| Compound | Symmetry | System | Functional | Result | measured |
|---|---|---|---|---|---|
| FeSi-type cobalt monosilicide | - | at 2 GPa | r2SCAN | mean atomic volume 10 Å3/atom | - |
| O3-lithium cobalt dioxide | - | biaxial ε∥ = +0.75%, (0001) plane | PET-OMAD-S (machine-learned potential) | lowest zone-centre optic mode frequency (negative when imaginary) 239.1 cm^-1; average κL at 300 K 24.48 W m⁻¹ K⁻¹; lattice thermal conductivity perpendicular to the c axis at 300 K 33.30 W m⁻¹ K⁻¹; c-axis lattice thermal conductivity at 300 K 6.852 W m⁻¹ K⁻¹; mean phonon thermal conductivity κph at 300 K, excluding phonon-isotope scattering 24.94 W m⁻¹ K⁻¹ | unstrained LiCoO2 (R-3m): thermal conductivity 4 W/(m K) (polycrystal, 280 K, steady-state) |
| AgBiTe2 | P2/m | - | r2SCAN+rVV10 | K0 41 GPa | - |
| MgZnAs4 | F222 | - | HSE06 | theoretical energy band gap 1.8 eV | - |
| germanium | - | - | HSE06 | theoretical minimum direct band gap 0.349 eV | - |
| TiHfCN | P4/mmm | - | PBEsol | resistivity ρ at 300 K 15 micro-ohm cm | - |
| AlB3N4 | C2/m | at 6 GPa | HSE06@PBE | theoretical energy band gap 3.2 eV | - |
| ZrSe2I2 | C2/m | - | G0W0 with spin-orbit coupling | theoretical energy band gap 2.2 eV | - |
| PdZrCl6 | C2/m | - | HSE06+D3 | total magnetic moment per atom 0.0 μB/atom | - |
| hafnyl fluoride | R-3m | - | HSE06 | theoretical energy band gap 4.9 eV | - |
| BaMgSnS4 | I-4 | - | r2SCAN, averaged at 300 K | average hole effective mass 1.36 m_0 | - |
| TaTiC2 | P4/mmm | - | PBEsol | Debye temperature (elastic) 719.6 K | - |
| Cs3TaSe4 | Pnma | - | r2SCAN+rVV10 | mean atomic volume 39 Å3/atom | - |
| serrabrancaite (MnPO4·H2O) | - | - | r2SCAN | density 3.13 g cm⁻³; decomposition energy ΔEd (compound minus competing phases) -35 meV per atom; atomization energy per atom 4.75 eV atom⁻¹ | - |
| Mg2TeSe | R32 | - | HSE06+D3 | theoretical direct band gap 3.02 eV; density 2.99 g cm⁻³ | - |
| palladium | - | - | PBE | density of states N(E) averaged over approximately EF ± 0.2 eV 2.248 states/eV per atom; mean carrier speed at the Fermi energy 2.745 10⁵ m/s; direction-averaged Drude plasma frequency 7.035 eV; orientation-averaged ρλ product 4.324 10⁻¹⁶ Ω m² | plasma energy 6.5 eV (crystalline, Drude fit) |
| K2SrC2O6 | R-3m | - | PBEsol | E_form -2.1 eV atom⁻¹ | - |
| Ca2MnIrO6 | P21/c | - | r2SCAN | maximum on-site magnetic moment 2.64 μ_B; saturation magnetisation μ_0M_s 0.21 T; magnitude of the spin polarization at the Fermi level 100 % | - |
| plumbic iodide | I4/mmm | - | rev-vdW-DF2 | E_form -0.1 eV atom⁻¹ | - |
| Ca2CoO4 | I4/mmm | transition: Néel | PBE force theorem, mean field | MFA Néel temperature from force-theorem Jij 716 K | - |
| L12 NbZn3 | - | - | PBEsol with the coupling to phonons | Sommerfeld constant γ 3.67 mJ/(mol K²) | - |
| Ir6GeAs | R-3m | - | PBE | theoretical energy band gap 0.0 eV | - |
| half-Heusler LuPdSb | F-43m | - | HSE06 | theoretical direct band gap 1.09 eV; density 9.79 g cm⁻³ | - |
| Y2B3C5 | Amm2 | - | r2SCAN with the coupling to phonons | γ (r2SCAN) 7.29 mJ/(mol K²) | - |